{"formula": "Zn2MoO4(TeO3)", "sg": "P21", "xc": "r2SCAN", "elastic modulus c46 [GPa]": 3.6}
{"formula": "Zn2SnSe4", "sg": "I-4", "case": "Se vacancy (V_Se), at the defect's most favorable μ limit", "xc": "r2SCAN+rVV10 with HSE06 band edges", "defect formation energy E^f for a mid-gap Fermi level [eV]": 1.59}
{"formula": "KTl2NdBr6", "sg": "R3", "xc": "r2SCAN+rVV10", "energy spacing of the two uppermost valence bands [eV]": 0.11}
{"formula": "Na2Tl3PuO6", "sg": "C2/m", "xc": "r2SCAN+U", "first-neighbor distance r(Pu–O) [angstrom]": 1.96, "first-neighbor distance r(Na–O) [angstrom]": 2.38, "first-neighbor distance r(Tl–O) [angstrom]": 2.58}
{"formula": "Rb2Zn3S4", "sg": "Ibam", "xc": "r2SCAN", "electric field gradient Vzz at Rb [×10²¹ V/m²]": 1.67, "electric field gradient asymmetry η at the rubidium nucleus": 0.45, "Rb NQCC (absolute value) [MHz]": 5.38, "highest zero-field quadrupole resonance frequency of the Rb nuclei [MHz]": 2.78, "electric field gradient Vzz at S [×10²¹ V/m²]": 3.64, "electric field gradient asymmetry η at the sulfur nucleus": 0.82}
{"formula": "NiPSe", "sg": "Pmn21", "xc": "r2SCAN", "unscreened Drude plasma frequency ħω_p [eV]": 4.28, "smallest eigenvalue of the unscreened plasma frequency tensor [eV]": 4.11, "first (lowest) plasmon energy [eV]": 21.13, "solar absorptance αs (opaque) [%]": 48, "VLT (10 nm film) [%]": 24, "hyperbolic window width [eV]": 0.00}
{"formula": "olivine-type Mg2GeS4", "case": "Sb incorporated on the Ge sublattice (Sb_Ge)", "xc": "HSE06", "ε(+/0) − Ev [eV]": 2.13, "Ec − ε(+/0) [eV]": 1.36, "ε(0/−) − Ev [eV]": 2.32, "Ec − ε(0/−) [eV]": 1.18}
{"formula": "Na5CoO2Te", "sg": "P4/mmm", "xc": "r2SCAN", "number of 5p electrons per tellurium atom in filled states": 5.3, "band center ε_5p − E_VBM of occupied Te states [eV]": -2.15}
{"formula": "Ca2AlSbO6", "sg": "P21/c", "case": "at 600 K", "xc": "r2SCAN", "lattice contribution to the thermal conductivity [W/m·K]": 4.1, "isotope-pure lattice thermal conductivity (LTC) [W/m·K]": 4.1, "phonon thermal conductivity for a grain size of 100 nm [W/m·K]": 3.4, "phonon thermal diffusivity Dph [mm²/s]": 1.2, "isochoric heat capacity per unit volume [MJ/(m³ K)]": 3.47, "mode-heat-capacity-weighted average anharmonic linewidth as a percentage of frequency": 3.9}
{"formula": "AgPd4O8", "sg": "R-3m", "xc": "r2SCAN", "calculated band gap [eV]": 0.00}
{"formula": "RbNaPo", "sg": "P4/nmm", "xc": "HSE06", "calculated band gap [eV]": 1.93}
{"formula": "MnNiCuGa", "sg": "F-43m", "xc": "r2SCAN + spin-orbit coupling", "total spin magnetisation (μ₀M_spin) [T]": 0.97}
{"formula": "CaAl2O4", "sg": "Fd-3m", "xc": "r2SCAN+rVV10", "theoretical density [g/cm^3]": 3.51, "E_coh per atom [eV per atom]": 6.24, "expt.": "CaAl2O4 (monoclinic, P21/c): density 2.98 g/cm³ (298 K)"}
{"formula": "monoclinic CeNbO4", "case": "T = 600 K", "xc": "r2SCAN+U", "a-axis phonon thermal conductivity κph [W/m·K]": 1.9, "lattice contribution to the b-axis thermal conductivity [W/m·K]": 1.6, "lattice thermal conductivity κl in the c direction [W/m·K]": 2.0}
{"formula": "Co2HfGa", "sg": "Fm-3m", "xc": "r2SCAN", "average QTAIM charge of Co [e]": -0.69, "average QTAIM charge of Hf [e]": 1.46, "average QTAIM charge of Ga [e]": -0.08}
{"formula": "CaMg2", "sg": "P63/mmc", "xc": "r2SCAN", "elastic modulus c11 [GPa]": 65.3, "elastic modulus c12 [GPa]": 17.7, "elastic modulus c13 [GPa]": 12.8, "elastic modulus c33 [GPa]": 70.0, "elastic modulus c44 [GPa]": 19.2, "expt.": "C11 61.2 GPa, C12 15.9 GPa (hexagonal, single crystal, 298 K, adiabatic), C13 15 GPa, C33 61.63 GPa (hexagonal, single crystal, 298 K, adiabatic), C44 19.3 GPa (single crystal, single-crystal measurement)"}
{"formula": "Cs5PdAs2", "sg": "P63/mmc", "xc": "r2SCAN+rVV10", "intraband plasma frequency [eV]": 0.79, "root-mean-square Fermi velocity [×10⁵ m/s]": 1.25, "product of resistivity and mean free path [×10⁻¹⁶ Ω m²]": 111, "min. plasma freq. [eV]": 0.59, "largest intraband plasma frequency [eV]": 1.09, "ρ0λ along the best axis [×10⁻¹⁶ Ω m²]": 64.1}
{"formula": "BeCN2 (110) surface", "sg": "I-42d", "case": "film thickness 5.4 Å", "xc": "PBEsol", "conduction band minimum below the vacuum level [eV]": 1.91}
{"formula": "BaSnS2", "sg": "P21/c", "xc": "BEEF-vdW", "cell parameter a [angstrom]": 6.228, "unit-cell parameter b [angstrom]": 12.577, "unit-cell edge length c [angstrom]": 6.360, "β [degrees]": 94.51, "expt.": "a = 6.092, b = 12.162, c = 6.246 Å (monoclinic, P21/c setting, powder XRD, on the paper's own axes)"}
{"formula": "Li2CuSb (111) surface", "sg": "F-43m", "xc": "r2SCAN+rVV10", "remark": "may be polar", "surface energy γ [J/m2]": 0.74}
{"formula": "Cs2K5SbTe2", "sg": "I4/mmm", "xc": "HSE06+D3", "magnetization M [Bohr magnetons per atom]": 0.00}
{"formula": "ZrTaO4", "sg": "I41md", "xc": "r2SCAN", "energy above hull (E_hull) [meV/atom]": 114, "E_coh per atom [eV per atom]": 7.37, "theoretical density [g/cm^3]": 7.55, "formation energy per atom including spin-orbit coupling [eV per atom]": -3.201}
{"formula": "MgSO4·H2O", "sg": "C2/c", "case": "Cu incorporated on the Mg sublattice (Cu_Mg)", "xc": "DD-RSH-CAM", "ε(+/0) − Ev [eV]": 1.21, "Ec − ε(+/0) [eV]": 9.58, "ε(0/−) − Ev [eV]": 7.59, "Ec − ε(0/−) [eV]": 3.20}
{"formula": "Ca3OsN3", "sg": "P63/m", "case": "189Os Mössbauer spectrum", "xc": "r2SCAN", "isomer shift δ at the Os site referred to the iridium-189 source [mm/s]": -2.08}
{"formula": "SrGeWO6", "sg": "P312", "xc": "r2SCAN", "energy above hull (E_hull) [meV/atom]": 90, "E_coh per atom [eV per atom]": 5.85, "theoretical density [g/cm^3]": 6.05, "formation energy per atom including spin-orbit coupling [eV per atom]": -2.436}
{"formula": "C29H35NO6", "sg": "P1", "xc": "r2SCAN+rVV10", "calculated band gap [eV]": 3.39}
{"formula": "Ba5SrTi4O14", "sg": "Amm2", "case": "at 3 GPa", "xc": "HSE06", "calculated band gap [eV]": 3.43}
{"formula": "In3Ga3PAs5", "sg": "Pm", "case": "Ge substituting for In (next to 2 As and 2 P), 1 in 6", "xc": "r2SCAN+SOC", "remark": "doubtful: it includes the strain energy of another functional's geometry", "energy of substitution [eV]": 1.51}
{"formula": "La4AsN2Te2", "sg": "C2/m", "xc": "r2SCAN+rVV10", "N NQCC (absolute value) [MHz]": 0.640, "highest zero-field quadrupole resonance frequency of the N nuclei [MHz]": 0.588, "electric field gradient Vzz at Te [×10²¹ V/m²]": 10.5, "electric field gradient asymmetry η at the tellurium nucleus": 0.13}
{"formula": "SrAl2(P2O7)2", "sg": "P-1", "case": "positive charge carriers (holes)", "xc": "r2SCAN + spin-orbit coupling", "remark": "The holes are so heavy that they may hop rather than move in bands, which the calculation assumes", "900 K Seebeck coefficient when doped to 1e+18 carriers per cubic centimeter [μV/K]": 822, "900 K Seebeck coefficient when doped to 1e+19 carriers per cubic centimeter [μV/K]": 624, "900 K Seebeck coefficient when doped to 1e+20 carriers per cubic centimeter [μV/K]": 425, "900 K Seebeck coefficient when doped to 1e+21 carriers per cubic centimeter [μV/K]": 226}
{"formula": "TbAg(C2O4)(SO4)·H2O", "sg": "C2/m", "xc": "r2SCAN+rVV10", "remark": "has imaginary modes", "largest imaginary phonon frequency [cm-1]": -245, "upper limit of the phonon spectrum [cm-1]": 3749, "zone-center wavenumber νLO of the highest longitudinal mode [cm-1]": 3749}
{"formula": "Ba3P6O6N8", "sg": "P-3", "case": "T = 300 K", "xc": "r2SCAN", "Λ_median of heat-carrying phonons [nm]": 22, "median speed of heat-carrying phonons [km s⁻¹]": 2.7, "median phonon lifetime (heat-carrying modes) [ps]": 9.6}